| compound | symmetry | system | theory | atomic volume [Å3/atom] | observed |
|---|---|---|---|---|---|
| RuCuAl3 | P3m1 | - | r²SCAN | 15.1 | - |
| U4Os7B6 | Im-3m | - | r²SCAN | 13.8 | - |
| GaAl4As3P2 | R3m | - | DFT-LDA | 21.3 | - |
| La5SnGe2 | I4/mcm | - | r²SCAN | 31.6 | - |
| Sr2Ca5Ni2 | Cmce | - | r²SCAN | 35.3 | - |
| Hf2ZrVZn2Ga2 | C222 | - | r2SCAN+SOC | 16.9 | - |
| Zn4SSe3 | I-42m | +2% axial strain in the [001] direction | PET-MAD-S 1.6+D3(BJ) (machine-learned potential) | 21.7 | - |
| HfSb | P213 | - | r²SCAN | 22.1 | - |
| ThCr2Si2-type GdIr2Si2 | - | biaxially strained by -2% in the (001) plane | HSEsol | 15.7 | - |
| KAgUS3 | P21/m | - | r2SCAN+rVV10 | 25.6 | - |
| Fe5Rh3 | Cmmm | - | r²SCAN | 13.0 | - |
| Y4RuNi3 | I4/mmm | - | r²SCAN | 19.2 | - |
| CdYAuGa | F-43m | - | r²SCAN | 20.5 | - |
| Co5Mn3O16 | Cm | - | r2SCAN+U | 9.6 | - |
| SrAgPaS4 | Imma | - | r2SCAN+rVV10 | 24.4 | - |
| PdAl3 | P21/m | - | r²SCAN | 15.6 | - |
| luzonite-type InGa3P4 | P-43m | - | r2SCAN+rVV10 | 21.4 | - |
| TiVNi2Si4 | P4/mmm | P4/mmm chemical order, 33% hetero-pairs | MACE-MPA-0 (machine-learned potential) | 12.2 | - |
| BaAu4Zn6 | P-6m2 | - | r²SCAN | 18.7 | - |
| Cu2CdSiSeS3 | Cm | - | r²SCAN | 19.9 | - |
| LaNpO2Cl2 | P4mm | - | r2SCAN+U | 19.2 | - |
| BaHf(PO4)2 | C2/m | - | r²SCAN | 14.9 | - |
| niobium digermanide | Fddd | - | r²SCAN | 16.3 | - |
| Cu2Sb | P4/nmm | - | rVV10 | 17.1 | volume 16.28 Å³/atom (diffraction) |
| Tl2USnTe4 | P2/m | - | r2SCAN+rVV10 | 34.9 | - |
| chalcopyrite zinc silicon phosphide | I-42d | - | optB86b-vdW | 19.1 | - |
| Sr5Al5Si | P-6m2 | - | r²SCAN | 27.9 | - |
| CuPS3 | P42/mnm | at 6 GPa | MACE-MPA-0 (machine-learned potential) | 18.1 | - |
| ZnMg | R-3m | - | r2SCAN+D3(BJ)-ATM | 18.1 | - |
| Cd2PoSe | P-4m2 | - | r2SCAN+rVV10 | 32.8 | - |
| C13H10Br2N2O | C2/c | - | r2SCAN+rVV10 | 10.9 | - |
| Ti2NbTe2 | I4/mmm | - | r2SCAN+D3(BJ) | 21.7 | - |